{"formula": "orthorhombic VO(PO4)", "sg": "Pnma, no. 62", "xc": "DFT-r2SCAN", "remark": "without LO-TO splitting", "top zone-centre optical mode [cm^-1]": 1185}
{"formula": "antifluorite Mg2Sn", "case": "+3% (001) biaxial strain", "experiment": "unstrained Mg2Sn (antifluorite, Fm-3m): highest zone-centre phonon = 221 cm⁻¹ (ceramic, 300 K, Raman spectroscopy)", "xc": "DFT-PBEsol", "remark": "without LO-TO splitting", "top zone-centre optical mode [cm^-1]": 225}
{"formula": "rhombohedral GeSi3", "sg": "R3m, no. 160", "experiment": "Si0.75Ge0.25 (diamond-type random alloy, Fd-3m): highest zone-centre phonon = 502 cm⁻¹ (film, 300 K, Raman scattering)", "xc": "GFN1-xTB (tight binding)", "remark": "without LO-TO splitting", "top zone-centre optical mode [cm^-1]": 442}
{"formula": "AlB2-type TiB2", "sg": "P6/mmm", "xc": "DFT-PBEsol", "remark": "without LO-TO splitting", "top zone-centre optical mode [cm^-1]": 902}